Y₂BeAlBO₇ [P2₁, monoclinic]
functional: an estimate of Ce³⁺'s light (PBEsol ΔSCF and a learned potential's force constants, scaled to measurement)
est. Ce(III) 5d-to-4f transition energy in emission: 3.03 eV

Li₄Ca₃Si₂N₆ [C2/m, monoclinic]
functional: an estimate of Ce³⁺'s light (r2SCAN+U ΔSCF and a learned potential's force constants, scaled to measurement)
est. Ce(III) 5d-to-4f transition energy in emission: 1.48 eV

Li₂SrSiO₄ [Ama2, orthorhombic]
functional: an estimate of Ce³⁺'s light (r2SCAN+U ΔSCF and a learned potential's force constants, scaled to measurement)
est. Ce(III) 5d-to-4f transition energy in emission: 3.23 eV

GdAlO₃ [Ia-3, cubic]
functional: an estimate of Ce³⁺'s light (PBEsol ΔSCF and a learned potential's force constants, scaled to measurement)
est. Ce(III) 5d-to-4f transition energy in emission: 2.43 eV

KLuZnSe3 [Cmcm]
functional: an estimate of Ce³⁺'s light (r2SCAN+U ΔSCF and a learned potential's force constants, scaled to measurement)
est. Ce(III) 5d-to-4f transition energy in emission: 2.66 eV

La3Al5O12 [Ia-3d]
functional: an estimate of Ce³⁺'s light (PBEsol ΔSCF and a learned potential's force constants, scaled to measurement)
est. Ce(III) 5d-to-4f transition energy in emission: 2.00 eV